Computed values

vdW-DF3-opt2 run on hcp Cd finished: orientation-averaged shear modulus G = 19.9 GPa, tensile modulus (isotropic) = 52.5 GPa, isotropic transverse contraction ratio = 0.322, elastic constant C11 = 109 GPa, elastic constant C12 = 51.0 GPa, elastic constant C13 = 30.9 GPa; vs observed: shear modulus = 25.1 GPa, Young's modulus = 62.6 GPa (hcp), Poisson's ratio = 0.3 (polycrystal, 295 K), C11 = 115 GPa (hexagonal, single crystal, 298 K, adiabatic), C12 = 39.77 GPa (hexagonal, single crystal, 298 K), C13 = 39.9 GPa (hcp, single crystal, 300 K, adiabatic)
SCAN run on bixbyite Lu₂O₃ finished: orientation-averaged shear modulus G = 75.5 GPa, tensile modulus (isotropic) = 197 GPa, isotropic transverse contraction ratio = 0.306, elastic constant C11 = 255 GPa, elastic constant C12 = 127 GPa, elastic constant C13 = 127 GPa; vs observed: shear modulus = 69.31 GPa (Mn2O3 type, polycrystal, 293 K, 96% dense, resonance), Young's modulus = 180 GPa (cubic), Poisson's ratio = 0.3 (ceramic)
AM05 run on Be in P63/mmc finished: orientation-averaged shear modulus G = 160 GPa, tensile modulus (isotropic) = 335 GPa, isotropic transverse contraction ratio = 0.0492, elastic constant C11 = 315 GPa, elastic constant C12 = 29.6 GPa, elastic constant C13 = 8.3 GPa; vs observed: shear modulus = 147 GPa, Young's modulus = 289 GPa (293 K), Poisson's ratio = 0.05 (isotropic), C11 = 292 GPa (hexagonal, single crystal, 298 K, adiabatic), C12 = 27.7 GPa (hexagonal), C13 = 14 GPa (hcp, single crystal)
r²SCAN+D3 run on C49 ZrSi₂ finished: orientation-averaged shear modulus G = 106 GPa, tensile modulus (isotropic) = 252 GPa, isotropic transverse contraction ratio = 0.190, elastic constant C11 = 259 GPa, elastic constant C12 = 80.7 GPa, elastic constant C13 = 92.2 GPa; vs observed: Young's modulus = 234.8 GPa (ceramic, 293 K, hot pressed, grain size 20-30 um), Poisson's ratio = 0.22
B3LYP run on cubic Sr(NO₃)₂ in Pa3̄, No. 205 finished: orientation-averaged shear modulus G = 9.56 GPa, tensile modulus (isotropic) = 25.8 GPa, isotropic transverse contraction ratio = 0.349, elastic constant C11 = 37.2 GPa, elastic constant C12 = 24.3 GPa, elastic constant C13 = 24.3 GPa; vs observed: shear modulus = 13.8 GPa (298 K, Hill average of single-crystal elastic constants), Young's modulus = 30.9 GPa (293 K, Hill average of single-crystal elastic constants), Poisson's ratio = 0.347 (293 K, Hill average of single-crystal elastic constants), C11 = 42.55 GPa (cubic, single crystal, 293 K), C12 = 29.21 GPa (293 K, ultrasonic)
SCAN run on cubic Hf₃N₄ in I4̄3d, No. 220 finished: orientation-averaged shear modulus G = 131 GPa, tensile modulus (isotropic) = 331 GPa, isotropic transverse contraction ratio = 0.267, elastic constant C11 = 436 GPa, elastic constant C12 = 137 GPa, elastic constant C13 = 137 GPa
LAK run on bertrandite Be₄Si₂O₇(OH)₂ finished: orientation-averaged shear modulus G = 80.4 GPa, tensile modulus (isotropic) = 182 GPa, isotropic transverse contraction ratio = 0.134, elastic constant C11 = 237 GPa, elastic constant C12 = 16.4 GPa, elastic constant C13 = 30.3 GPa
HSE06+D3 run on YNi2B2C in I4/mmm finished: orientation-averaged shear modulus G = 81.1 GPa, tensile modulus (isotropic) = 215 GPa, isotropic transverse contraction ratio = 0.328, elastic constant C11 = 318 GPa, elastic constant C12 = 150 GPa, elastic constant C13 = 168 GPa; vs observed: C11 = 279.4 GPa (77 K, ultrasonic phase method), C12 = 143.9 GPa (77 K, ultrasonic phase method), C13 = 125 GPa (single crystal, 300 K, resonant ultrasound spectroscopy)
PBE+D3 run on CeOs4P12 in Im-3 finished: orientation-averaged shear modulus G = 125 GPa, tensile modulus (isotropic) = 307 GPa, isotropic transverse contraction ratio = 0.231, elastic constant C11 = 363 GPa, elastic constant C12 = 104 GPa, elastic constant C13 = 104 GPa
r²SCAN0 run on alpha-NbO2 in I41/a finished: orientation-averaged shear modulus G = 107 GPa, tensile modulus (isotropic) = 282 GPa, isotropic transverse contraction ratio = 0.317, elastic constant C11 = 474 GPa, elastic constant C12 = 101 GPa, elastic constant C13 = 183 GPa; vs observed: shear modulus = 97.19 GPa (tetragonal, 296 K, Hill average from single-crystal constants, ultrasonic pulse), Poisson's ratio = 0.318 (tetragonal, 298 K, Hill average from single-crystal constants, ultrasonic pulse), C11 = 433 GPa (low-temperature phase (distorted rutile), at low temperature), C12 = 93 GPa (295 K, ultrasonic velocities), C13 = 171 GPa (low-temperature phase (distorted rutile), single crystal, low temperature)
vdW-DF3-opt2 run on cubic Ca₃Fe₂Si₃O₁₂ in Ia3̄d, No. 230 finished: orientation-averaged shear modulus G = 80.3 GPa, tensile modulus (isotropic) = 204 GPa, isotropic transverse contraction ratio = 0.268, elastic constant C11 = 263 GPa, elastic constant C12 = 87.6 GPa, elastic constant C13 = 87.6 GPa; vs observed: shear modulus = 90 GPa (andradite, garnet, single crystal, 298 K, 96 mol% andradite), C11 = 289 GPa (andradite, garnet, single crystal, 298 K, 96 mol% andradite), C12 = 92 GPa (andradite, garnet, single crystal, 298 K, 96 mol% andradite)
HSE06+D3 run on calcite (CaCO₃) finished: orientation-averaged shear modulus G = 35.0 GPa, tensile modulus (isotropic) = 92.3 GPa, isotropic transverse contraction ratio = 0.318, elastic constant C11 = 165 GPa, elastic constant C12 = 66.6 GPa, elastic constant C13 = 61.4 GPa; vs observed: shear modulus = 32.8 GPa (calcite, aggregate average from elastic constants), Young's modulus = 84 GPa (calcite, polycrystal, quasi-isotropic average), Poisson's ratio = 0.32 (calcite, isotropic polycrystalline average), C11 = 144 GPa (calcite), C12 = 53.9 GPa (calcite), C13 = 50.76 GPa (calcite, single crystal, 298 K)